Compound	Symmetry	Case	measured	Method	Remark	Result
ordered ZnSn<sub>0.5</sub>Ge<sub>0.5</sub>P<sub>2</sub>	I-4, #82	-	-	r²SCAN	-	powder d 69.8 pm/V; largest d with pump and harmonic polarised alike 95.3 pm/V; Miller ratio 0.079 pm/V
periclase (MgO)	-	nearest-neighbor H<sub>i</sub>–Sc<sub>Mg</sub> pair	-	r²SCAN	-	metastable transition level above valence band (+2/+1) 3.98 eV; metastable transition level above valence band (+1/0) 2.33 eV
Na<sub>4</sub>GaCr<sub>3</sub>O<sub>8</sub>	R-3m, #166	-	-	r2SCAN+U	-	field gradient Vzz (Ga) 2.27 ×10²¹ V/m²; field gradient's asymmetry (Ga) 0.01; quadrupole coupling size (Ga) 9.38 MHz; highest NQR line (Ga) 4.69 MHz; field gradient Vzz (Cr) 1.00 ×10²¹ V/m²; field gradient's asymmetry (Cr) 0.24
Ca2SeI2	R-3m	-	-	r2SCAN+rVV10	-	nearest neighbours (Ca–Se) 3.00 Å; nearest neighbours (Ca–I) 3.10 Å
Pb<sub>2</sub>P<sub>2</sub>Se<sub>6</sub>	P2<sub>1</sub>/c, #14	-	-	r2SCAN+rVV10	-	bulk over shear modulus 2.28; longitudinal sound speed 3.06 km/s; transverse sound speed 1.61 km/s; mean sound speed 1.80 km/s; Debye temperature 181 K; minimum lattice thermal conductivity 0.40 W/(m K)
Sr<sub>2</sub>Pd<sub>15</sub>Bi<sub>2</sub>	R-3m, #166	-	-	r²SCAN	-	states at Fermi level with spin-orbit coupling 0.96 per eV per atom
LaCu<sub>4</sub>GeP<sub>2</sub>	P4/nmm, #129	V<sub>Cu</sub>[0] center, Cu-rich	-	r²SCAN	-	formation energy 0.1 eV
monolayer WSSe (S side down) on TiC(100)	-	-	-	r2SCAN+rVV10	-	unrelaxed work of separation 0.440 J/m²; spacing 3.11 Å; work function of the contact 4.67 eV; change of vacuum level on adding the sheet -0.742 eV
rutile SnO<sub>2</sub>	-	Br<sub>O</sub> center, 1 in 16	-	GGA-PBEsol	-	substitution energy 4.4 eV
Sc<sub>8</sub>Co<sub>2</sub>Sn	C2/m, #12	119Sn Mössbauer spectroscopy	-	r²SCAN	-	isomer shift against CaSnO3 or SnO2 (Sn) 1.62 mm/s; quadrupole splitting (Sn) -0.53 mm/s; field gradient Vzz (Sn) 6.31 ×10²¹ V/m²; field gradient's asymmetry (Sn) 0.31
Ti<sub>4</sub>Rh<sub>4</sub>Bi<sub>3</sub>As	P-43m, #215	-	-	DD-PBE0	-	calculated band gap 1.0 eV
SmMnSi<sub>2</sub>	Cmcm, #63	-	-	r²SCAN	-	formation energy -0.7 eV per atom
LaYRuCu	-	slab model of the (110) surface, about 7 Å thick, with Ag for the outermost Cu	-	GGA-PBEsol	-	density of states within about 0.2 eV of the Fermi level 0.723 states/eV per atom
Nb<sub>2</sub>NiSe<sub>6</sub>	C2/m, #12	-	-	r2SCAN+rVV10	-	formation energy -0.8 eV per atom
BiTeO4	C2	-	-	r²SCAN	-	vibrational free energy (50 K) 60 meV/atom; vibrational free energy (100 K) 58 meV/atom; vibrational free energy (200 K) 46 meV/atom; vibrational free energy (298 K) 25 meV/atom; vibrational free energy (600 K) -73 meV/atom; vibrational free energy (1000 K) -259 meV/atom
BaSr<sub>2</sub>As	R3m, #160	-	-	r2SCAN+rVV10	-	mean Bader charge (Sr) 1.30 e; mean Bader charge (As) -2.12 e
GaAlBi2	P63mc	-	-	r2SCAN+D3(BJ)	-	volume 30 Å³ per atom
C<sub>10</sub>H<sub>22</sub>Cl<sub>4</sub>Se<sub>2</sub>Sn	C2/c, #15	at 1 GPa	C10H22Cl4Se2Sn (C2/c) at ambient pressure: volume = 11.67 Å³/atom (120 K, diffraction)	HSE06+D3	-	volume 11 Å³ per atom
Ru<sub>3</sub>Ge<sub>4</sub>Sb<sub>3</sub>	Im-3m, #229	-	-	r²SCAN	-	bulk modulus 138 GPa
Tl<sub>2</sub>Sr<sub>3</sub>I<sub>8</sub>	C2/m, #12	-	-	r2SCAN+rVV10 shifted to the HSE06 gap	-	refractive index at 589 nm (nearly perpendicular to the ab plane) 1.99; refractive index at 589 nm (along b) 1.99; refractive index at 589 nm (at 6° from a) 2.04
Mn<sub>2</sub>Fe	I4/mmm, #139	-	-	r²SCAN	-	permittivity at 633 nm (ε1) -7.7; permittivity at 633 nm (ε2) 17
La<sub>2</sub>MgAg<sub>4</sub>Ga<sub>3</sub>	P-4m2, #115	-	-	r²SCAN	metallic, and in good metals electrons carry most of the heat	bulk over shear modulus 3.70; longitudinal sound speed 3.73 km/s; transverse sound speed 1.66 km/s; mean sound speed 1.88 km/s; Debye temperature 200 K; minimum lattice thermal conductivity 0.50 W/(m K)
HfSiSe	P4/nmm, #129	-	-	r2SCAN with spin–orbit coupling	The undoped crystal's own electrons and holes change the coefficient by 10 μV/K or more up to 10²¹ per cm³ at 300 K, up to 10²¹ at 600 K and up to 10²¹ at 900 K, and the second set's often at heavier doping and lower temperature too. Those values, of which some even have their sign reversed, hang on the overlap, and on giving electrons and holes the same relaxation time. r2SCAN can close a real gap. HSE06 gives these bands no gap	undoped Seebeck coefficient (a, 600 K) -3 μV/K; undoped Seebeck coefficient (a, 900 K) 0 μV/K; undoped Seebeck coefficient (c, 300 K) -35 μV/K; undoped Seebeck coefficient (c, 600 K) -50 μV/K; undoped Seebeck coefficient (c, 900 K) -48 μV/K
CdGePSb	Cc, #9	P1 order with 67% unlike pairs	-	HSE	-	calculated band gap 0.8 eV
TlBaPuCl<sub>6</sub>	P-31c, #163	-	-	r2SCAN+rVV10 shifted to the HSE06 gap	-	refractive index at 589 nm (across c) 1.72; refractive index at 589 nm (along c) 1.67
Y<sub>6</sub>CuS<sub>4</sub>	Cmcm, #63	-	-	r²SCAN	-	unscreened plasma energy of free electrons 2.56 eV; least unscreened plasma energy over polarisations 2.01 eV; lowest plasmon 15.15 eV; plasmonic quality −ε1/ε2 at 633 nm 0.71; sunlight absorbed by an opaque piece 46 %; daylight through a 10 nm film 54 %
RbCdCl<sub>3</sub>	Pnma, #62	Cl<sub>i</sub> center, in the growth that favours it most	-	r2SCAN+rVV10 with HSE06 band edges	-	formation energy with Fermi level in mid gap 2.13 eV
Cu3Au-type TiIr<sub>3</sub>	-	+2% biaxial strain in the (111) plane	-	HSE	-	lowest optical phonon at the zone centre (negative if imaginary) 114.4 cm⁻¹
ZnGe(PO<sub>4</sub>)<sub>2</sub>	C2/m, #12	at 300 K	-	r²SCAN	-	frequency below which heat is carried (90%) 328 cm-1
Mg2Pb2Se3Te	Cm	-	-	GGA-PBEsol	-	hole mass (harmonic mean over directions) 0.252 m_e; shear modulus (Hill average) 21.25 GPa; Young's modulus (Hill average) 52.87 GPa; Poisson's ratio (Hill average) 0.244; longitudinal speed of sound in a polycrystal 3.075 km/s
Fe<sub>2</sub>(C<sub>2</sub>O<sub>4</sub>)(HPO<sub>4</sub>)<sub>2</sub>·2H<sub>2</sub>O	P-1, #2	-	-	r2SCAN+U+rVV10	-	bulk modulus 43 GPa
HfNbMo<sub>2</sub>	P4/mmm, #123	-	-	r²SCAN	-	resistivity times mean free path along worst axis 6.14 ×10⁻¹⁶ Ω m²